Calculated properties

LDA run on HgZn5S6 (space group P3m1), neutral Zn vacancy (site 3 of 5), 36-atom cell finished: theoretical width of the largest electronic gap close to EF = 1.021 eV, theoretical E_LUMO − E_HOMO = 0.000 eV
r2SCAN run on F5 Li1 Na1 Pd1 (space group C2/c) finished: 4d orbital population per Pd atom (occupied states) = 7.9, centre of gravity of the occupied Pd 4d states with respect to the top of the valence band = -3.23 eV, 2p orbital population per F atom (occupied states) = 5.7, centre of gravity of the occupied F 2p states with respect to the top of the valence band = -4.18 eV
HSE06 run on wolframite-type nickel molybdate finished: theoretical smallest direct gap = 3.35 eV; vs experiment: band gap 1.7 eV (polycrystal, 295 K, optical reflectance edge)
r2SCAN+U+rVV10 shifted to the HSE06 gap run on Cl3 F1 Rb2 V1 (space group Immm) finished: direct absorption onset at α = 1 μm⁻¹ = 5.53 eV, theoretical absorption onset relative to the band gap = 1.54 eV, direct absorption onset at α = 10 μm⁻¹ = 5.85 eV, direct absorption coefficient at 589 nm = 0.00 per μm, ideal solar cell efficiency for a 0.5 μm thick absorber with direct absorption only = 0.0 %
r2SCAN+rVV10 run on C6H10N4O8S2Zn (space group P-1) finished: volume = 9.7 Å³ per atom; vs experiment: volume 10.07 Å³/atom (298 K, diffraction)
r2SCAN run on Br4 Cs1 In3 (space group Cmmm), keeping the TlIn3Br4 lattice finished: theoretical band gap = 1.79 eV
a fit to the RPA's screening (on r2SCAN's bands) run on rhombohedral sodium niobate (space group R3c) finished: screening wavenumber = 1.35 Å⁻¹
r2SCAN run on HoPd2Sn (space group Fm-3m), (111) surface, ending in half a plane of Ho over Pd finished: perpendicular relaxation of the outermost holmium atoms away from the slab's central plane = -0.21 Å
PBEsol run on BaCe2O4 (space group Cmcm) finished: heat of formation = -3.15 eV per atom
r2SCAN + SOC run on Li2ZnSnSe4 (space group Pc), electrons finished: peak thermoelectric power factor per relaxation time at room temperature for a thermopower magnitude of 100 μV/K or more = 9.0 ×10¹⁰ W/(m K² s)
r2SCAN+rVV10 run on P63/mmc Cd(10-10) grown on P63/mmc YCuO2(11-20) finished: minimum distance across the interface d_min = 2.37 Å, interface dipole = 1.22 eV
r2SCAN run on Sr2Rh3PdSn4 (space group P-4m2) finished: imaginary dielectric function ε2 (interband only) at 3 eV = 6.5, imaginary dielectric function ε2 (interband only) at 5 eV = 6.5
r2SCAN run on Ni5 Pd1 Ti6 (space group C2/m) finished: density of electronic states at εF = 0.71 per eV per atom
r2SCAN run on MgYPdGa (space group F-43m) finished: lowest zone-center optical phonon frequency (negative if imaginary) = 79.13 cm⁻¹, electronic mean free path at room temperature = 3.330 nm
HSE06 run on H2 K2 Te1 (space group C2/c) finished: lowest zone-center optical phonon frequency (negative if imaginary) = -26.88 cm⁻¹
r2SCAN run on AgBiW2O8 (space group C2/m) finished: theoretical derivative of the smallest direct gap with respect to ln V = -1.86 eV, inverse volume compressibility = 71.9 GPa